DFT results

Crystal; Space group; System; Method; Electronic heat capacity coefficient [mJ/(mol K²)]; experiment
WMo2Al8; C2/m; (100) surface, 13.5 Å film; PBEsol+DMFT; 14.88; -
trigonal BaSr2RuSb2O6; P3m1, trigonal; +3% (0001) biaxial strain, out-of-plane dimension fixed; PBEsol+DMFT; 8.28; -
cubic WMnNiAl; F-43m, cubic; -; PBEsol+DMFT; 14.736; -
cubic nickel monogermanide (NiGe); P213, cubic; -; PBEsol+DMFT; 1.108; -
Ta2Co; I4/mcm; -; PBEsol+DMFT; 5.865; -
hexagonal AgNb2B6; P6/mmm, hexagonal; -; PBEsol+DMFT; 7.713; -
tetragonal ScTa4Fe5; P4/mmm, tetragonal; -; PBEsol+DMFT; 58.42; -
ThCr2Si2-type BaPd2As2; I4/mmm, tetragonal; under 3 GPa; PBEsol+DMFT; 4.920; BaPd2As2 (I4/mmm): Sommerfeld coefficient = 6.1 mJ/(mol K²) (by heat capacity, on single crystals)